First-principles data

## AlB2-type zirconium diboride
PET-OMAD-S (machine-learned potential) results
elastic stiffness constant C44: 222.7 GPa
ω_max(Γ) of the simulation cell: 739.6 cm^-1
Poisson's ratio (Hill): 0.151
polycrystalline longitudinal sound velocity: 8.885 km s⁻¹
transverse sound velocity v_t of the polycrystalline aggregate: 5.698 km s⁻¹
Debye temperature Θ_D from the average sound velocity: 862.6 K
expt.: C44 = 247.5 GPa (single crystal, 300 K), Poisson's ratio = 0.11 (polycrystal), Debye temperature = 585 K

## Ba2ClF3 [Pn-3m]
PET-OMAD-S (machine-learned potential) results
ω_max(Γ) of the simulation cell: 255.8 cm^-1